We ran DFT (PBEsol) on Y2InCu3 (space group P4mm) (on the lattice of Y2AgCu3) and found that its electronic DOS in a window of about ±0.2 eV centered on the Fermi energy is 0.492 states/eV per atom, its orientationally averaged unscreened plasma frequency is 3.897 eV, its Drude ħω_p (ab-plane component) is 4.276 eV, its Drude plasma energy ħω_p along the c axis is 2.999 eV, its bulk resistivity × MFP, directional mean is 15.25 10⁻¹⁶ Ω m² and its in-plane ρλ product is 12.62 10⁻¹⁶ Ω m².
We ran DFT (r2SCAN) on monoclinic GaRhY2 (space group P2_1/m) and found that its principal EFG component V_zz at the Rh site is 9.31 ×10²¹ V/m², its EFG asymmetry (Rh) is 0.61, its principal EFG component V_zz at the Ga site is 6.62 ×10²¹ V/m², its EFG asymmetry (Ga) is 0.15, its modulus of the gallium nuclear quadrupole coupling e²Qq/h is 27.4 MHz and its highest pure quadrupole resonance frequency of gallium is 13.7 MHz.
When orthorhombic ordered Hg0.25Zn0.75O (space group Pmn2_1) is calculated with DFT (r2SCAN), the root-mean-square displacement of oxygen atoms along a at 298 K is 0.095 angstrom, the root mean square displacement (RMSD) of O along the crystallographic b axis at 298 K is 0.097 angstrom and the rms thermal displacement of O atoms parallel to c at 298 K is 0.096 angstrom.
We ran PBEsol+DMFT at 600 K, paramagnetic on monoclinic MnCa4O5 (space group C2/m) (double counting: following, bands: pbesol, kelvin: 600) and found that its paramagnetic DFT+DMFT gap is 4.69 eV, its largest PM-state long-lived site magnetic moment along one axis calculated with DMFT is 4.87 μ_B and its largest single-axis instantaneous local moment from dynamical mean-field theory is 4.88 μ_B.
We ran SevenNet-l3i5 (machine-learned potential) on AlNbO4 (space group P2/c) and found that its volume per atom is 10.4 A^3/atom.
We ran DFT (r2SCAN) on orthorhombic Al4N2PAs (space group Pmm2) and found that its theoretical density is 3.303 g/cm³, its mean nearest-neighbour (NN) spacing is 2.074 angstrom, its cell length a is 3.496 angstrom, its cell length b is 7.040 angstrom, its length of lattice vector c is 4.939 angstrom and its mean bond length at the Al site for 2-fold coordination is 1.992 angstrom.
We ran DFT (r2SCAN) on tetragonal IrDySi3 (space group I4mm) and found that its ε″ (interband, 3 eV) is 18 and its ε″ (interband, 5 eV) is 8.1.
When Gd3Au3Bi4 (space group I-43d) (at 300 K) is calculated with r2SCAN+rVV10, the median free path ℓ of the phonons that carry heat is 49 nm, the median group velocity of heat-carrying phonons is 1.6 km s⁻¹ and the median phonon lifetime (heat-carrying modes) is 31 ps.
We ran DFT (r2SCAN) on BaAl2O4 (space group P6322) and found that its volume per atom is 14.9 A^3/atom. When BaAl2O4 (P6322) is measured, the volume is 14.82 Å³/atom (diffraction).
We ran r2SCAN+rVV10 on amorphous hafnium yttrium oxide (Y/(Hf+Y) = 0.14) (remark: a learned potential made the glass) and found that its density (d) is 9.034 g/cm³, its elastic modulus is 147.300 GPa, its average cation coordination number is 6.448, its average nearest-neighbor bond length is 2.135 angstrom and its energy of formation is -3.758 eV per atom.
When tetragonal SnGaY (space group I4_1md) is calculated with DFT (r2SCAN), the ε′(633 nm) is -3.8 and the Im(ε) at 633 nm is 18.
We ran HSE06 + spin-orbit coupling on the interface of Zn0.5625Hg0.4375Te with Mg0.5Zn0.5Te, coherently strained to (001)-oriented MgSe0.375Te0.625 and found that its band offset CBM(Zn0.5Mg0.5Te) − CBM(Hg0.4375Zn0.5625Te) is 0.976 eV, its band offset VBM(Hg0.4375Zn0.5625Te) − VBM(Zn0.5Mg0.5Te) is 0.591 eV, its calculated E_g(Zn0.5625Hg0.4375Te) is 0.844 eV and its calculated E_g(Mg0.5Zn0.5Te) is 2.411 eV.
When Nb3MoW (space group Cmcm) is calculated with DFT-LDA, the calculated energy band gap is 0.00 eV.
We ran HSE06 + spin-orbit coupling on monoclinic Y4N2Te2Se (space group C2/m) and found that its undoped Seebeck coefficient α at 600 K (scattering rate ∝ DOS) is 487 μV K⁻¹ and its undoped Seebeck coefficient α at 900 K (scattering rate ∝ DOS) is 297 μV K⁻¹.
We ran PET-OMat-S (machine-learned potential) on tetragonal AlFeGe (space group P4/nmm) and found that its heat of formation is -0.24 eV per atom.
We ran r2SCAN+rVV10 and r2SCAN on tetragonal Cd4Te2SeS (space group I-42m) and found that its ⟨ħω_LO⟩ is 26 meV.
We ran r2SCAN+rVV10 on the (110) surface of NaErCl4 (space group P2/c) (ending in Cl over Cl) and found that its surface formation energy is 0.29 J m⁻².
We ran DFT (r2SCAN) on a (111)-oriented cubic BiKO3 surface (space group Pn-3) (remark: may be polar) and found that its surface formation energy is 0.79 J m⁻².
We ran DFT (r2SCAN) on monoclinic WCa2O5 (space group P2_1/c) and found that its E above hull is 41 meV/atom, its atomization energy per atom is 6.25 eV per atom, its theoretical density is 5.56 g/cm³ and its energy of formation including the spin-orbit interaction is -2.947 eV per atom.
We ran hybrid DFT (HSE06) on the (100) surface of Cu2ZnSiSe2S2 (space group C2) (ending in half a plane of Cu over SeS, from the bulk band edges) and found that its conduction band minimum below the vacuum level is 3.20 eV.
We ran MACE-MPA-0+D3(BJ) (machine-learned potential) on triclinic Li2RbCsGeO4 (space group P-1) and found that its volume per atom is 15.8 A^3/atom.
When monoclinic GaSb3S3Te3 (space group Pm) (-1% axial strain in the [010] direction) is calculated with MS-B86bl, the reflectance R at λ = 589 nm is 54.82 %, the real refractive index (589 nm) is 4.548, the extinction coefficient κ (λ = 589 nm) is 3.080, the real refractive index (193 nm) is 1.243 and the extinction coefficient κ (λ = 193 nm) is 1.757.
When tetragonal NiEuSrO2Br2 (space group I4mm) is calculated with r2SCAN+U, the modulus of the europium nuclear quadrupole coupling e²Qq/h is 168 MHz, the highest pure quadrupole resonance frequency of europium is 48.1 MHz, the principal EFG component V_zz at the Ni site is 13.2 ×10²¹ V/m², the EFG asymmetry (Ni) is 0.15, the modulus of the nickel nuclear quadrupole coupling e²Qq/h is 51.8 MHz and the highest pure quadrupole resonance frequency of nickel is 26.0 MHz.
When trigonal RhPdTlF6 (space group P312) is calculated with r2SCAN shifted to the HSE06 gap, the refractive index perpendicular to the c axis at 589 nm is 1.79 and the n_c(589 nm) is 1.73.